Crystal; Space group; Case; experiment; Method; Remark; Result
wurtzite-derived Mg2PN3; -; N vacancy defect (Vac_N), Wyck. 8b, frac. coords. 0.14 0.2 0.55; -; DD-RSH-CAM; further charges may be stable; "(0/-1) thermodynamic transition level above the valence band edge 4.68 eV; (0/-1) thermodynamic transition level below the conduction band edge 1.34 eV; (-1/-3) thermodynamic transition level above the valence band edge 5.46 eV; (-1/-3) thermodynamic transition level below the conduction band edge 0.56 eV"
CdAg2SiTe4; I-42m; Li at the Cd position (Li_Cd); -; HSE06; -; "(0/-1) thermodynamic transition level above the valence band edge 0.04 eV; (0/-1) thermodynamic transition level below the conduction band edge 1.07 eV"
CaZnSnAs2; Cmc21; -; -; r²SCAN; -; "ratio of bulk modulus to shear modulus 1.74; P-wave velocity V_P 4.04 km/s; transverse speed of sound 2.30 km/s; v_m 2.56 km/s; T_Debye 262 K; minimum lattice thermal conductivity 0.57 W m-1 K-1"
ZnRh2O4; Fd-3m; -; -; r²SCAN; -; magnetic moment 0.00 μ_B/atom
C-type Dy2O3; -; Ge on Dy's site, site 8a at 0 0 0; -; r2SCAN with HSE06 band edges; 4f levels left out; "(+1/-1) thermodynamic transition level above the valence band edge 3.55 eV; (+1/-1) thermodynamic transition level below the conduction band edge 1.93 eV"
stannite-type SnCoCu2S4; -; -; thermal conductivity = 4.2 W/(m K) (polycrystal, 97% dense, 298 K, laser flash with Dulong-Petit heat capacity); Boltzmann equation in r2SCAN; without scattering by spins; "lattice thermal conductivity anisotropy ratio κ_max/κ_min at 300 K (BTE, r2SCAN) 1.09; smallest eigenvalue of the κ_L tensor at 300 K (r2SCAN-BTE) 9.61 W m-1 K-1; average κ_L (r2SCAN, 300 K) 10.22 W m-1 K-1"
tetragonal SiS2; I-42d; -; -; r2SCAN+rVV10; -; "modulus of rigidity 23 GPa; modulus of elasticity in tension 56 GPa"
Sn2MoO6; P42/mnm; -; -; r²SCAN; -; E_f -1.88 eV atom⁻¹
Mn3FeCo2Ni6; Pmm2; +2% biaxial strain in the (001) plane; -; HISS; -; magnetic moment 1.84 μ_B/atom
Ge/Si0.75Ge0.25 on Si0.03Ge0.97(001); -; -; -; HSE06+SOC; -; "conduction band offset E_c(Si0.75Ge0.25) − E_c(Ge) -0.568 eV; valence band offset E_v(Ge) − E_v(Si0.75Ge0.25) 0.411 eV; computed E_g(Ge) 0.715 eV; computed E_g(Si0.75Ge0.25) 0.557 eV"
Ba6AsP3; R3; -; -; r2SCAN+rVV10 and r2SCAN; -; "highest electromechanical coupling k² in the thickness-shear mode 0.3 %; maximum e_31,f of a clamped film 0.07 C m⁻²; (e_31,f²/ε)_max 0.03 GPa"
VTi5N4; Pmmm; -; -; r²SCAN; -; "mass per unit volume 5.22 g cm⁻³; energy relative to the most stable decomposition products 69 meV atom⁻¹; cohesive energy E_c 6.29 eV atom⁻¹; electronic density of states at the Fermi level N(E_F) 0.51 per eV per atom"
Mo (110) bonded to B-terminated aluminium diboride-type ScB2 (11−21); -; -; -; r2SCAN+rVV10; -; "separation work 5.13 J/m^2; min(W_sep, 2γ_metal) 5.13 J/m^2; wetting angle θ 58 deg; film–substrate separation 1.48 Å"
HgNaKI4; P21/m; -; -; r2SCAN+rVV10; -; "average QTAIM charge of K 0.85 e; average QTAIM charge of Na 0.88 e; average QTAIM charge of Hg 0.42 e; average QTAIM charge of I -0.54 e"
GaPt2MgLa; I-4m2; -; -; r²SCAN; -; "gallium 4s occupation number per atom 1.4; occupied Ga 4s band centre relative to E_F -6.81 eV; gallium 4p occupation number per atom 2.4; occupied Ga 4p band centre relative to E_F -3.41 eV"
MnLa2O6; C2/c; -; -; r2SCAN+U; -; maximum local spin magnetic moment μ_spin within a sphere 0.87 Bohr magnetons
CuCeOTe; P4/nmm; (100)-oriented surface, thickness t = 8.1 Å; -; PBEsol; -; surface formation energy 0.71 J/m^2
alpha-VBiPbO5; -; -; -; r2SCAN's bands fitted to HSE06's (with spin-orbit coupling); -; input bandgap (HSE06+SOC) 3.88 eV
InOAt; Pmmn; -; -; r2SCAN+rVV10; -; "valence band DOS mass 2.9 m_0; effective density of states in the valence band at 300 K 1.2e+20 cm⁻³; VB1–VB2 splitting 0.00 eV"
PdO2F2; P-1; -; -; r2SCAN+rVV10; -; "modulus of rigidity 20.5 GPa; modulus of elasticity in tension 52.1 GPa; negative ratio of transverse to axial strain 0.27; mass per unit volume 4.78 g cm⁻³; bulk modulus (K) 32.8 GPa; universal elastic anisotropy index 0.99"
GaZr4SiC2; P-6m2; -; -; PBEsol; -; min. optical phonon freq. at Γ (imag. as negative) 75.97 cm-1
LaH2I; R-3m; -; -; r2SCAN+rVV10; -; atomic volume 20.8 Å³ per atom
Cs2CmF6; P-3m1; -; -; r²SCAN; -; E_f -3.32 eV atom⁻¹
CrB; Cmcm; -; -; revPBE; -; spin moment per Cr atom 0.00 Bohr magnetons